Computed values

When Tl2Ac2US6 [C2/m] is calculated with r²SCAN+rVV10, the magnetic moment is 0.00 μB per atom.
When orthorhombic Ba$_2$Y$_2$O$_5$ [Ima2, #46] is calculated with PBEsol (remark: doubtful), the hole eff. mass (directional harmonic avg.) is 0.880 m0.
When a two-dimensional (2D) nanosheet of hexagonal WTe$_2$ [P-6m2, #187] (3-layer-thick film) is calculated with GAM, the E$_{vac}$ − E$_{CBM}$ is 3.40 eV.
We ran r2SCAN on orthorhombic LiCrSnS$_4$ [Imma, #74] (evaluated at temperature T = 300 K) and found that its median mean free path of heat-carrying phonons is 120 nm, its median group speed of heat-conducting phonon modes is 2.8 km/s and its τ$_{median}$ of heat-conducting phonons is 39 ps.
We ran r2SCAN on tetragonal Al$_4$AsSb$_3$ [I-42m, #121] and found that its lowest zone-center optical phonon frequency (negative if imaginary) is 78.11 cm⁻¹.
We ran HSE06 + SOC on electron carriers in tetragonal LaOBr [P4/nmm, #129] and found that its thermoelectric power at 900 K and a carrier density of 1e+18 cm⁻³ is -577 μV K⁻¹, its thermoelectric power at 900 K and a carrier density of 1e+19 cm⁻³ is -380 μV K⁻¹, its thermoelectric power at 900 K and a carrier density of 1e+20 cm⁻³ is -193 μV K⁻¹ and its thermoelectric power at 900 K and a carrier density of 1e+21 cm⁻³ is -45 μV K⁻¹.
When TaF4 [I4/mmm] (-3% biaxial strain in the (001) plane) is calculated with LDA (remark: without LO-TO splitting), the highest phonon wavenumber at q = 0 (without LO–TO splitting) is 711 cm⁻¹.
We ran LDA on the rhombohedral Ga$_5$NP$_3$As(11-20) surface [R3m, #160] (3.8-Å-thick slab) and found that its surface ionization energy is 5.83 eV.
When Mo(110)/Ta-terminated tungsten carbide-type TaN(10−11) is calculated with r²SCAN+rVV10, the W$_{sep}$ is 4.51 J m⁻², the work of adhesion (capped at twice the metal surface energy) is 4.51 J m⁻², the Young's contact angle is 70.2 degrees and the interlayer distance at the interface is 2.36 Å.
We ran MEAM (force field) on tetragonal Ca [I4/mmm, #139] (remark: doubtful) and found that its longitudinal wave velocity of the polycrystalline aggregate is 4.930 km/s, its polycrystalline transverse sound velocity is 3.074 km/s and its elastic Debye temperature θ$_D$ is 287.9 K. Measurements on Ca (Fm-3m) find a longitudinal speed of sound of 4.39 km/s and a transverse speed of sound of 2.49 km/s. Measurements on Ca (phase not stated) find a Debye temperature of 230 K (approximate value).
We ran PBEsol on cubic Ti$_3$Rh [Pm-3m, #221] and found that its mean atomic volume is 15.5 Å³ per atom.
When monoclinic SrNb(PO$_4$)$_2$ [C2/m, #12] is calculated with r2SCAN, the largest magnetic moment from the spin density integrated over an atomic sphere is 0.46 Bohr magnetons.